Calculated properties

We ran DFT (PBE) on FeSnSe2 (P-3m1) and found that its density is 4.98 g cm⁻³, its energy above the convex hull of competing phases is 72 meV/atom and its energy of cohesion is 3.64 eV per atom.
We ran DFT (PBEsol) on LiMgIn2 (I4/mmm) (wavelength: 250, thickness: 10) and found that its b* component in CIE L*a*b* color space is -1, its CIELAB chroma C*_ab is 2, its solar absorptance of a flat surface is 19 %, its visible light transmission (VLT) at 10 nm film thickness is 25 %, its hyperbolic bandwidth is 0.00 eV and its ΔR between polarizations at 250 nm is 6 points.
In experiments on unstrained BeSO4 (tetragonal, I-4), a = 4.493, c = 6.894 Å and the density is 2.443 g/cm³. When α-BeSO4 (-1% (001) biaxial strain) is calculated with DFT (PBEsol), the lattice parameter along the a axis is 4.482 Å, the lattice parameter c is 6.969 Å, the density is 2.492 g cm⁻³, the average nearest-neighbor distance ⟨d_NN⟩ is 1.505 Å, the shortest Be nearest-neighbour distance is 1.622 Å and the distance from Be to its farthest first-shell neighbor is 1.622 Å.
We ran r2SCAN meta-GGA on TlCuMnTe2 (Cc) and found that its density is 6.85 g cm⁻³, its energy above the convex hull of competing phases is 21 meV/atom and its energy of cohesion is 3.10 eV per atom.
When FeNiB2 (Imma) (+4.5% (001) biaxial strain) is calculated with DFT (PBEsol), the computed VBM–CBM gap is 0.00 eV.
When Ti3Ta5Ru8 (Pm-3m) is calculated with DFT (PBE), the ΔE_f is -0.47 eV per atom.
We ran r2SCAN meta-GGA on HoThSbO2 (I4mm) and found that its ΔE_f is -3.05 eV per atom.
In the lab, VBe2 (P63/mmc) shows a density of 3.8 g/cm³ (specific gravity). We ran r2SCAN meta-GGA on VBe2 (Fd-3m) and found that its density is 3.95 g cm⁻³, its energy above the convex hull of competing phases is -55 meV/atom, its energy of cohesion is 4.34 eV per atom and its electronic density of states at the Fermi level N(E_F) is 0.53 per eV per atom.
When KBi2Po2 (R-3m) is calculated with r2SCAN+rVV10, the hyperbolic bandwidth is 0.41 eV, the CIELAB chroma C*_ab is 13, the CIE L* is 71, the red–green coordinate a* is -5, the b* component in CIE L*a*b* color space is -12 and the lowest plasma energy E_p over electric-field directions is 0.93 eV.
We ran r2SCAN with the coupling to phonons on Rh3Be2 (I4/mmm) and found that its electronic specific heat coefficient γ calculated with r2SCAN is 15.04 mJ/(mol K²).
In experiments on LiZnN (F-43m), the band gap is 1.91 eV (at an unstated temperature). When LiZnN (F-43m) is calculated with GW (G0W0@PBEsol), the computed VBM–CBM gap is 1.53 eV.
We ran r2SCAN meta-GGA on TiTcC2 (P63/mmc) and found that its computed VBM–CBM gap is 0.00 eV.